{"formula": "cubic cobalt antimony sulfide", "sg": "P2₁3, cubic", "xc": "PET-OMAD-S (machine-learned potential)", "bulk modulus B_0 [GPa]": 127}
{"formula": "face-centered cubic rhodium metal", "case": "at p = 10 GPa", "xc": "PBEsol", "bulk modulus B_0 [GPa]": 348, "measured": "Rh (Fm-3m) at ambient pressure: bulk modulus = 270.4 GPa (298 K, isothermal)"}
{"formula": "gamma titanium aluminide", "case": "at p = 2 GPa", "xc": "PBEsol", "bulk modulus B_0 [GPa]": 128, "measured": "TiAl (γ, P4/mmm) at ambient pressure: bulk modulus = 110 GPa (298 K)"}
{"formula": "orthorhombic Pt₃GeSi", "sg": "Cmcm, orthorhombic", "xc": "MACE-MPA-0 (machine-learned potential)", "bulk modulus B_0 [GPa]": 194}
{"formula": "LiAgI2", "sg": "Pna21", "xc": "r2SCAN+rVV10", "bulk modulus B_0 [GPa]": 22}
{"formula": "wurtzite beryllium sulfide", "xc": "PBEsol", "bulk modulus B_0 [GPa]": 97, "measured": "BeS (F-43m): bulk modulus = 105 GPa"}
{"formula": "orthorhombic Ga₂In₂SbP₃", "sg": "Cmm2, orthorhombic", "xc": "MACE-MPA-0 (machine-learned potential)", "bulk modulus B_0 [GPa]": 62}
{"formula": "rock-salt silver chloride", "sg": "Fm3̄m, cubic", "case": "at p = 2 GPa", "xc": "LDA", "bulk modulus B_0 [GPa]": 80, "measured": "AgCl (Fm-3m) at ambient pressure: bulk modulus = 44 GPa (adiabatic)"}
{"formula": "rhombohedral Ca₂AsBr", "sg": "R3̄m, rhombohedral", "xc": "PBEsol+D3", "bulk modulus B_0 [GPa]": 40}
{"formula": "zinc-blende ZnTe", "xc": "PET-OMAD-S (machine-learned potential)", "bulk modulus B_0 [GPa]": 49, "measured": "bulk modulus = 51 GPa"}
{"formula": "monoclinic GaIn₃Se₃S", "sg": "Pm, monoclinic", "xc": "PBE+D3(BJ)", "bulk modulus B_0 [GPa]": 29}
{"formula": "C15 Au₂Na", "xc": "PET-OMAD-S (machine-learned potential)", "bulk modulus B_0 [GPa]": 83}